HSE06 gives Li₂MgH₄ (Pbam, No. 55) a calculated band gap of 4.56 eV.
HSE06 predicts that TiS₂ (P6₃/mmc, No. 194) has a calculated band gap of 0.59 eV. Experimentally, TiS2 (C6, P-3m1) has an optical gap of 0.7 eV (298 K, Ti1+xS2, x near 0).
HSE06 gives a (010)-oriented surface of VNiGe (Pnma, No. 62) (3.6 Å thick layer) a calculated band gap of 0.00 eV.
HSE06 gives CuTi2Te4 (Fd-3m) a calculated band gap of 0.00 eV.
HSE06 predicts that CaIrO₃ (Pnma, No. 62) has a calculated band gap of 0.33 eV. In experiments on CaIrO3 (post-perovskite, Cmcm), the band gap is 0.34 eV (resistivity).
r2SCAN+rVV10 gives Ga3AlP2Sb2 (R3m) a calculated band gap of 0.00 eV.
HSE06 predicts that Sr₂LaGaSe₅ (Cmc2₁, No. 36) has a calculated band gap of 1.95 eV.
HSE06 predicts that C₁₁H₁₂Cl₂N₆O (P1̄, No. 2) has a calculated band gap of 3.96 eV.
mTASK predicts that Ga2S3 (I41md) (-2% uniaxial strain along [001]) has a calculated band gap of 4.19 eV. Experimentally, unstrained Ga2S3 (Cc) has a band gap of 3.4 eV.
HSE06 predicts that PrMn₂O₅ (Pbam, No. 55) (remark: 4f levels left out) has a calculated band gap of 3.12 eV.
TM gives ordered Sc₃Si₀.₅Ge₀.₅S₂ (Pmmm, No. 47) (1/1 superlattice) a calculated band gap of 0.00 eV.
r2SCAN+D3(BJ) gives Ge₃S₄Se₂ (P3m1, No. 156) a calculated band gap of 0.24 eV.